Computed values

According to DFT (r2SCAN), intermetallic Sr5AgGa2 [I4/mcm, No. 140] has an unscreened intraband plasma energy of 1.96 eV, a lowest principal unscreened plasma frequency of 1.87 eV, a lowest plasmon energy of 9.64 eV, a −Re(ε)/Im(ε) at a wavelength of 633 nm of 0.40, an absorptance averaged over the solar spectrum in the opaque limit of 41 % and a visible light transmission (VLT) through a 10 nm film of 37 %.
At the DFT (r2SCAN) level, the lanthanum tin oxide La5Sn3O [I4/mcm, No. 140] (remark: metallic, and in good metals electrons carry most of the heat) shows a B/G ratio of 1.59, a longitudinal sound velocity of 3.76 km/s, a vt of 2.20 km/s, a mean sound speed of 2.44 km/s, a Debye temperature (ΘD) of 232 K and a minimum lattice thermal conductivity of 0.46 W m⁻¹ K⁻¹.
According to DFT (r2SCAN), yttrium oxyfluoride [Pbca, No. 61] (at 600 kelvin) has a median heat-carrier MFP of 9.7 nm, a v_median of heat-carrying phonons of 3.3 km/s and a median relaxation time of heat-carrying phonons of 2.4 ps.
At the r2SCAN + SOC level, indium sulfide [I4_1md, No. 109] shows a r2SCAN band gap with spin-orbit coupling of 2.29 eV. Measurements on In2S3 (β, I41/amd) find a band gap of 2.1 eV (indirect).
According to DFT-PBEsol, the lanthanum osmium oxide La4Os6O19 [I23, No. 197] has an atomic volume of 12.7 A^3/atom. Experimentally, it has a volume of 12.78 Å³/atom (diffraction).
At the vdW-DF2 level, Na3Sr3AsSb2 [P-62m, No. 189] (6 GPa) (remark: without LO-TO splitting) shows a highest Γ-point phonon frequency of 225 1/cm.
According to r2SCAN+rVV10, RbMnTe2 [I-4m2] has an unscreened intraband plasma energy of 2.27 eV, a lowest principal unscreened plasma frequency of 1.59 eV, a lowest plasmon energy of 1.43 eV, an energy width of the transparent range above the plasmon of 0.98 eV, an absorptance averaged over the solar spectrum in the opaque limit of 72 % and a visible light transmission (VLT) through a 10 nm film of 91 %.
At the SOGGA level, the titanium ruthenium carbide TiRu3C [Pm-3m, No. 221] (remark: without LO-TO splitting) shows a highest Γ-point phonon frequency of 621 1/cm.
At the r2SCAN shifted to the HSE06 gap level, Sr2CuInO3S [P4/nmm, No. 129] shows a static index of refraction (electronic only) of 2.16, an ion-clamped dielectric constant of 4.66, a refractive index at 589 nm of 2.30, a Δn (long-wavelength limit) of 0.024, a Δn at 589 nm of 0.055 and a direct-transition absorption onset at α = 1 × 10⁴ cm⁻¹ of 2.13 eV.
According to r2SCAN+rVV10, PtPS [Pbcn, No. 60] has a calculated spin-orbit-corrected direct band-gap energy of 1.86 eV.
At the r2SCAN with HSE06 band edges level, the antimony vacancy in LaZnSbO [P4/nmm, No. 129] (at the chemical potential limit most favorable to the defect) shows a formation energy at the VBM for charge state +1 of 0.95 eV, a formation energy at the VBM for charge state -1 of 1.89 eV, a formation energy at the VBM for charge state -2 of 2.64 eV and a formation energy at the VBM for charge state -3 of 3.52 eV.
At the DFT (r2SCAN) level, intermetallic CoNi3 [Pmmn, No. 59] shows a ΔEf of 0.02 eV atom⁻¹.
According to optB88-vdW, Ni2SiO4 [Fd-3m] has a maximum local spin moment of 1.558 Bohr magnetons. Experiment gives Ni2SiO4 (Pnma) an ordered moment of 2.08 μB (for Ni, the larger of two sites' moments, at 2 K, by neutron diffraction, on a powder).
According to DFT (r2SCAN), CaY3Ag2 [Pmc21] has an absorption cross section per unit volume of a small sphere in water from 400 to 700 nm of 25 μm²/μm³ and an absorption cross section per unit volume of a small sphere in water from 700 to 1350 nm of 7.0 μm²/μm³.
According to r2SCAN+rVV10, 1L SnSe on a NiSi2(111) electrode (remark: the sheet didn't stay whole) has a work of adhesion W_adh for rigid separation of 0.856 J/m^2, a monolayer–substrate separation of 2.603 Å, a WF of the contact of 4.669 eV and a vacuum level (VL) shift due to the added sheet of -0.419 eV.
According to PET-OMat-S (machine-learned potential), Pd5Sn [Cmme] has an incompressibility of 152 GPa.